[r2SCAN] Ti4RhPd [P4/mmm]: bulk elastic modulus = 162 GPa
[r2SCAN] MoRhPt [I4mm]: interband ε2 averaged over 800–2500 nm = 69
[r2SCAN with HSE06 band edges] YAl3N4 [Cm], H interstitial, defect formation energy minimized over growth conditions (remark: further charges may be stable): defect formation enthalpy with the Fermi energy at midgap = 0.12 eV
[PBEsol] BaGa2Ge2 [Cmcm]: calculated band gap = 0.00 eV
[r2SCAN] Na4Ga3Ge3O12I [P-43n]: ωLO,max = 858 cm^-1
[r2SCAN] ScMgPt2Al2 [P-3m1]: ΔEf = -1.01 eV atom⁻¹
[r2SCAN] Y2HfRh2 [P4/mbm]: unscreened Drude plasma energy = 3.14 eV, minimum Drude plasma frequency over polarization directions = 2.78 eV, lowest volume plasmon energy Ep = 10.36 eV, solar absorptance at zero transmittance = 41 %, T_lum (film thickness 10 nm) = 21 %, width of the photon-energy range with hyperbolic dispersion = 0.00 eV
[r2SCAN+SOC] IrAl3 [P63/mmc] (remark: The undoped crystal's own electrons and holes change the coefficient by 10 μV/K or more up to 10²¹ per cm³ at 300 K, up to 10²¹ at 600 K and up to 10²¹ at 900 K, and the second set's often at heavier doping and lower temperature too. Those values, of which some even have their sign reversed, hang on the overlap, and on giving electrons and holes the same relaxation time. HSE06 gives these bands no gap): intrinsic Saa(300 K) = 2 μV/K, intrinsic Saa(600 K) = 6 μV/K, intrinsic Saa(900 K) = 10 μV/K, thermoelectric power of the undoped crystal parallel to the c axis at 300 K = -15 μV/K, thermoelectric power of the undoped crystal parallel to the c axis at 600 K = -28 μV/K, thermoelectric power of the undoped crystal parallel to the c axis at 900 K = -37 μV/K
[HSE06+SOC] BiInO3 [R3c], holes: absolute Seebeck coefficient S(T = 900 K) at doping level N = 1e+18 cm⁻³ = 854 μV/K, absolute Seebeck coefficient S(T = 900 K) at doping level N = 1e+19 cm⁻³ = 656 μV/K, absolute Seebeck coefficient S(T = 900 K) at doping level N = 1e+20 cm⁻³ = 457 μV/K, absolute Seebeck coefficient S(T = 900 K) at doping level N = 1e+21 cm⁻³ = 258 μV/K
[r2SCAN] TaRhPdZn [I-4m2]: volume per atom = 14.8 A^3/atom
[r2SCAN+rVV10] MgMnCo3Ge [P63mc], (0001)-oriented surface: specific surface energy = 1.91 J/m^2
[r2SCAN+rVV10] Rb2YUS4 [P2/m]: U spin moment magnitude (with SOC) = 2.37 μB, net spin moment with SOC = 2.87 μB per formula unit
[r2SCAN shifted to the HSE06 gap] Eu2SiS4 [P21]: calculated E_onset − Eg = 0.04 eV, direct optical absorption onset E_onset at 10 μm⁻¹ = 3.14 eV, direct absorption coefficient at 589 nm = 0.48 per μm, theoretical maximum power conversion efficiency of a 0.5 μm thick solar cell from direct absorption = 19.8 %
[Stillinger-Weber (force field)] Cd3Zn3S2Se4 [P3m1]: bulk elastic modulus = 66 GPa
[r2SCAN] Mg4RhCu [I422], (110)-oriented surface, terminated by a half-occupied layer of Mg, with Mg beneath: outward relaxation of surface Mg atoms relative to the slab center = -0.18 Å
[r2SCAN+rVV10] amorphous SiO2–MgO (87 mol% SiO2, 13 mol% MgO) (remark: a learned potential made the glass; the cells have voids; this method failed its lab check; its conductivities tend to be low): thermal conductivity at 600 K from Allen-Feldman theory = 1.10 W m⁻¹ K⁻¹
[r2SCAN] CeNiC2 [Amm2]: C44 = 116 GPa, C55 = 80.5 GPa, C66 = 74.0 GPa
[r2SCAN+rVV10] YInCl4 [C2/c]: ΔEf = -2.13 eV atom⁻¹
[r2SCAN+U+rVV10] CoMoTeO6 [P21212]: volume per atom = 12.8 A^3/atom; vs measured: volume 13.04 Å³/atom (298 K, diffraction)
[PBEsol] SrLaAg2Ge2 [P-3m1], neutral La-site vacancy, 24 atoms/cell: DOS near EF (about ±0.4 eV) = 0.548 states/eV per atom
[r2SCAN+rVV10] C4H6O4Zn [P21/c]: closest H–C contact distance = 1.09 Å, closest C–O contact distance = 1.27 Å, closest Zn–O contact distance = 1.94 Å
[r2SCAN] Ca2ScAu2 [P4/mbm]: electric field gradient (EFG) Vzz at calcium nuclei = -1.52 ×10²¹ V/m², (Vxx − Vyy)/Vzz at the Ca site = 0.52, magnitude of the Ca quadrupole coupling constant = 1.50 MHz, frequency of the uppermost Ca NQR line = 0.313 MHz, electric field gradient (EFG) Vzz at scandium nuclei = 2.60 ×10²¹ V/m², (Vxx − Vyy)/Vzz at the Sc site = 0.00
[HISS] ordered Sc0.625In0.375N [Fmm2]: calculated largest Eg near the Fermi energy = 3.089 eV, calculated energy gap between occupied and unoccupied states = 3.089 eV
[HSE06] orthorhombic silver aluminate, Al-site Be (remark: further charges may be stable): (0/-) CTL above the VBM = 0.77 eV, (0/-) CTL below the CBM = 1.62 eV
[r2SCAN+SOC] SbAsS3 [Pnma], holes: maximum PF/τ at 300 K = 15 ×10¹⁰ W/(m K² s), maximum PF/τ at 600 K = 27 ×10¹⁰ W/(m K² s), maximum PF/τ at 900 K = 36 ×10¹⁰ W/(m K² s)
[r2SCAN+rVV10] amorphous La2O3–SiO2–TiO2 (29.9 mol% La2O3, 45.5 mol% SiO2, 24.7 mol% TiO2) (remark: a learned potential made the glass): phonon heat capacity Cv(500 K) in the harmonic approximation = 0.539 J g⁻¹ K⁻¹, phonon heat capacity Cv(600 K) in the harmonic approximation = 0.561 J g⁻¹ K⁻¹
[AM05] W2MoCo3 [Pmm2] (remark: doubtful: it includes the strain energy of another functional's geometry): ΔEf = 0.13 eV atom⁻¹
[rMS-RPBEl] Au4In4BiSb [P-3m1], superlattice with a 2 + 2 repeat: DOS near EF (about ±0.4 eV) = 0.425 states/eV per atom
[r2SCAN+U] MnCrTiO6 [P42nm] (remark: has imaginary modes): largest imaginary phonon frequency = -163 cm^-1
[HSE06] InAs3Se6 [P21/m]: calculated band gap = 0.80 eV
[r2SCAN] Ir2PtInSn2 [Amm2]: volume per atom = 20.0 A^3/atom
[r2SCAN] CsScThBTe2 [P3m1]: density = 6.06 g/cm³, E_compound − E_competing phases = 310 meV per atom, cohesive energy Ec = 4.45 eV atom⁻¹